## ZrSiC2 (P3m1, no. 156)
WC results
mh* (harmonic average over directions): 0.362 m₀

## AlH3 (R-3c), at 10 GPa
LDA (VWN) results
mh* (harmonic average over directions): 0.734 m₀

## MoW3S6Se2 (Cm, no. 8), +1.6% uniaxial strain parallel to [001]
r2SCAN results
mh* (harmonic average over directions): 0.650 m₀

## ScCuS2 (P3m1, no. 156), under uniaxial strain of +1.6% in the [0001] direction, other dimensions fixed
rev-vdW-DF2 results
mh* (harmonic average over directions): 0.494 m₀
energy difference ΔE with respect to the unstrained lattice: 2.160 meV atom⁻¹
uniaxial stress σ (positive in tension): 2.390 GPa

## tetragonal barium metatitanate
PBEsol results
remark: doubtful
mh* (harmonic average over directions): 1.214 m₀

## MgZnS2 (P3m1, no. 156)
PBE results
mh* (harmonic average over directions): 0.513 m₀

## magnesium germanium nitride (R3m, no. 160)
rSCAN results
remark: doubtful
mh* (harmonic average over directions): 0.545 m₀

## Al2SeS (P-6m2, no. 187), (0001) plane strained biaxially by +4.5%
PBE+D3(BJ) results
mh* (harmonic average over directions): 0.459 m₀
energy difference ΔE with respect to the unstrained lattice: 32.58 meV atom⁻¹
average in-plane normal stress (+ tensile, − compressive): 4.776 GPa

## In3P2As (I-4m2)
LDA results
remark: doubtful: the gap is so narrow that the bands may be inverted
mh* (harmonic average over directions): 0.055 m₀

## InGa2AlAs4 (P-4m2, no. 115)
PBE+D3 results
remark: doubtful: the gap is so narrow that the bands may be inverted
mh* (harmonic average over directions): 0.056 m₀

## cubic caesium lead bromide, 1.5 GPa
revPBE+SOC results
mh* (harmonic average over directions): 0.119 m₀
measured: CsPbBr3 (Pnma) at ambient pressure: hole mass = 0.24 m_e (single crystal, angle-resolved photoelectron spectroscopy)

## SnSiO4 (I-4, no. 82)
r2SCAN results
remark: doubtful
mh* (harmonic average over directions): 4.635 m₀

## rocksalt potassium hydride
PBEsol results
mh* (harmonic average over directions): 1.090 m₀
Hill shear modulus: 11.13 GPa
Hill Young's modulus EH: 26.70 GPa
single-crystal elastic constant C11: 32.12 GPa
single-crystal elastic constant C12: 6.13 GPa
single-crystal elastic constant C44: 10.04 GPa

## YGaN2 (P-4m2, no. 115)
PBEsol results
mh* (harmonic average over directions): 1.374 m₀
Hill shear modulus: 32.79 GPa
Hill Young's modulus EH: 91.13 GPa
single-crystal elastic constant C11: 225.3 GPa
single-crystal elastic constant C12: 68.94 GPa

## cubic perovskite potassium magnesium hydride
PBEsol results
mh* (harmonic average over directions): 0.649 m₀
Hill shear modulus: 34.00 GPa
Hill Young's modulus EH: 78.19 GPa
single-crystal elastic constant C11: 73.75 GPa
single-crystal elastic constant C12: 18.94 GPa

## aluminum(III) oxide (Cmc21, no. 36)
GLLB-SC results
remark: doubtful
mh* (harmonic average over directions): 4.354 m₀